According to r2SCAN, SmMoO4F (P2_1/c) (remark: 4f levels left out) has a calculated E_gap of 4.2 eV.

According to r2SCAN, LuHfPt2SnBi (P-4m2) has a calculated E_gap of 0.5 eV.

According to HSE06, KSb3O4Br2 (Amm2) has a calculated E_gap of 2.7 eV.

At the r2SCAN level, RbGd2CuS4 (Cmcm) shows a calculated E_gap of 1.2 eV.

At the N12-SX level, the MgMnBi2S4Cl2 (010) surface (C2/m) (d_slab = 7.7 Å) (remark: not the ground state) shows a calculated E_gap of 2.4 eV.

According to r2SCAN, Cs2CuNbSe4 (Fddd) has a calculated E_gap of 1.9 eV.

At the vdW-DF2 level, SrO2 (I4/mmm) shows a calculated E_gap of 2.6 eV.

At the HSE06 level, Ag2PaSbO6 (R3) shows a calculated E_gap of 2.9 eV.

At the r2SCANh level, KEuGeS4 (P21) shows a calculated E_gap of 0.6 eV. As measured, KEuGeS4 (P21) has a band gap of 1.71 eV.

According to HSE06, MnFe6Ge (P-6m2) has a calculated E_gap of 0.0 eV.

According to PBEsol, WRh4 (I4/m) has a calculated E_gap of 0.0 eV.

According to HSE06, Sr2GdIrO6 (C2/m) has a calculated E_gap of 0.8 eV.

According to r2SCAN, Al2TeS4 (I4/m) has a calculated E_gap of 2.0 eV.

According to HSE06, BaYAuSe3 (C2/m) has a calculated E_gap of 2.5 eV.

According to HSE06, half-Heusler VFeSb has a calculated E_gap of 0.0 eV.

According to HSE06, a configurationally random alloy of ScxY1−xN (x = 0.754) (Fm-3m) has a calculated E_gap of 1.0 eV.